First-principles data

| formula | space group | theory | result | expt. |
|---|---|---|---|---|
| La₃NiAl₅ | P6̄2m, No. 189 | r2SCAN | shear modulus 36.8 GPa; Young's modulus 92.6 GPa; Poisson ratio 0.26; density 4.91 g/cm³; hydrostatic bulk modulus 63.9 GPa; universal anisotropy index 1.1 | - |
| ScCu₂As₂ | P3̄m1, No. 164 | r2SCAN | shear modulus 32.4 GPa; Young's modulus 88.0 GPa; Poisson ratio 0.36; density 6.25 g/cm³; hydrostatic bulk modulus 102 GPa; universal anisotropy index 0.84 | - |
| Cs2Sr(SeO3)2 | R-3m | r2SCAN | shear modulus 15.9 GPa; Young's modulus 41.4 GPa; Poisson ratio 0.30; density 4.48 g/cm³; hydrostatic bulk modulus 33.1 GPa; universal anisotropy index 1.0 | - |
| Sc3In3ZrSe8 | R-3m | r2SCAN+rVV10 | shear modulus 27.3 GPa; Young's modulus 66.8 GPa; Poisson ratio 0.22; density 5.10 g/cm³; hydrostatic bulk modulus 39.6 GPa; universal anisotropy index 0.53 | - |
| Fe₂HfGe | Fm3̄m, No. 225 | r2SCAN | shear modulus 123 GPa; Young's modulus 291 GPa; Poisson ratio 0.19; density 11.5 g/cm³; hydrostatic bulk modulus 154 GPa; universal anisotropy index 0.00 | - |
| VFe₄Al₃ | P4/mmm, No. 123 | r2SCAN | shear modulus 111 GPa; Young's modulus 260 GPa; Poisson ratio 0.17; density 6.18 g/cm³; hydrostatic bulk modulus 130 GPa; universal anisotropy index 0.32 | - |
| Mn₂SiO₄ | Pnma, No. 62 | r2SCAN+U | shear modulus 53 GPa; Young's modulus 140 GPa | shear modulus = 54.6 GPa (ultrasonic resonance) |
| LaTa₄O₁₂ | Im3̄m, No. 229 | r2SCAN | shear modulus 117 GPa; Young's modulus 297 GPa; Poisson ratio 0.27; density 7.16 g/cm³; hydrostatic bulk modulus 215 GPa; universal anisotropy index 0.96 | - |
| Ni₂CuGa | P4/mmm, No. 123 | r2SCAN | shear modulus 81.7 GPa; Young's modulus 214 GPa; Poisson ratio 0.31; density 9.20 g/cm³; hydrostatic bulk modulus 189 GPa; universal anisotropy index 1.4 | - |
| Sc4Ag2InAl | R-3m | r2SCAN | shear modulus 39.1 GPa; Young's modulus 101 GPa; Poisson ratio 0.30; density 5.41 g/cm³; hydrostatic bulk modulus 82.8 GPa; universal anisotropy index 1.5 | - |
| KGd₂Cl₄ | C2/m, No. 12 | r2SCAN | shear modulus 18 GPa; Young's modulus 45 GPa | - |
| La₂AlGe₂ | C2/c, No. 15 | r2SCAN | shear modulus 43.7 GPa; Young's modulus 109 GPa; Poisson ratio 0.24; density 6.08 g/cm³; hydrostatic bulk modulus 70.0 GPa; universal anisotropy index 0.15 | - |
| Zr₂W₃Re | R3̄m, No. 166 | r2SCAN | shear modulus 96 GPa; Young's modulus 254 GPa | - |
| Cu₂In₂O₅ | Pna2₁, No. 33 | r2SCAN+U | shear modulus 59 GPa; Young's modulus 157 GPa | - |
| Cu₂IrO₅ | C2/c, No. 15 | r2SCAN | shear modulus 59 GPa; Young's modulus 157 GPa | - |
| Th₂Fe₃Pd₁₅ | P4/mmm, No. 123 | r2SCAN | shear modulus 57 GPa; Young's modulus 153 GPa | - |
| Cs₂ZrBi₂ | Ibam, No. 72 | r2SCAN | shear modulus 4 GPa; Young's modulus 12 GPa | - |
| MgIr6Ga5 | Cmmm | r2SCAN | shear modulus 103 GPa; Young's modulus 270 GPa; Poisson ratio 0.31; density 15.2 g/cm³; hydrostatic bulk modulus 234 GPa; universal anisotropy index 0.00 | - |
| La6Au2N | P21/c | r2SCAN | shear modulus 13 GPa; Young's modulus 35 GPa | - |
| YCu4 | I4/mmm | r2SCAN | shear modulus 15.3 GPa; Young's modulus 43.8 GPa; Poisson ratio 0.43; density 7.49 g/cm³; hydrostatic bulk modulus 110 GPa; universal anisotropy index 17 | - |
| Gd₂Ge₂O₇ | P4₁2₁2, No. 92 | r2SCAN | shear modulus 54.1 GPa; Young's modulus 144 GPa; Poisson ratio 0.33; density 6.38 g/cm³; hydrostatic bulk modulus 142 GPa; universal anisotropy index 0.78 | Gd2Ge2O7 (phase not stated): density = 6.7 g/cm³ |
| Ca2Ag6In | P-3m1 | r2SCAN | shear modulus 8.1 GPa; Young's modulus 23.2 GPa; Poisson ratio 0.44; density 7.17 g/cm³; hydrostatic bulk modulus 65.7 GPa; universal anisotropy index 5.7 | - |
| MgPt₈ | I4/mmm, No. 139 | r2SCAN | shear modulus 88.1 GPa; Young's modulus 236 GPa; Poisson ratio 0.34; density 19.2 g/cm³; hydrostatic bulk modulus 243 GPa; universal anisotropy index 0.32 | - |
| Y₈Ge₃Se₄S | R3̄m, No. 166 | r2SCAN | shear modulus 51.6 GPa; Young's modulus 126 GPa; Poisson ratio 0.22; density 5.42 g/cm³; hydrostatic bulk modulus 75.8 GPa; universal anisotropy index 0.51 | - |
| Y8CP3Te4 | R-3m | r2SCAN+rVV10 | shear modulus 54.5 GPa; Young's modulus 134 GPa; Poisson ratio 0.23; density 5.54 g/cm³; hydrostatic bulk modulus 81.6 GPa; universal anisotropy index 0.50 | - |
| Si(SeO₃)₂ | P3̄, No. 147 | r2SCAN | shear modulus 22 GPa; Young's modulus 52 GPa | - |
| YCo₃GeB | P6/mmm, No. 191 | r2SCAN | shear modulus 109 GPa; Young's modulus 272 GPa; Poisson ratio 0.25; density 7.77 g/cm³; hydrostatic bulk modulus 181 GPa | - |
| Ca2B2O5 | P21/c | r2SCAN | shear modulus 40.3 GPa; Young's modulus 105 GPa; Poisson ratio 0.31; density 2.79 g/cm³; hydrostatic bulk modulus 89.6 GPa; universal anisotropy index 0.60 | density = 2.85 g/cm³ |
| Ti₆Os₅Cd | P4/mmm, No. 123 | r2SCAN | shear modulus 117 GPa; Young's modulus 295 GPa | - |
| LiMoF₄ | P2₁/c, No. 14 | r2SCAN+U+rVV10 | shear modulus 26 GPa; Young's modulus 69 GPa | - |
| Sc2CBi | R-3m | r2SCAN | shear modulus 50.3 GPa; Young's modulus 129 GPa; Poisson ratio 0.28; density 6.84 g/cm³; hydrostatic bulk modulus 95.6 GPa; universal anisotropy index 0.61 | - |
| CaMg₉Zn₂ | I4₁/amd, No. 141 | r2SCAN | shear modulus 29.6 GPa; Young's modulus 71.3 GPa; Poisson ratio 0.21; density 2.39 g/cm³; hydrostatic bulk modulus 40.5 GPa; universal anisotropy index 0.02 | - |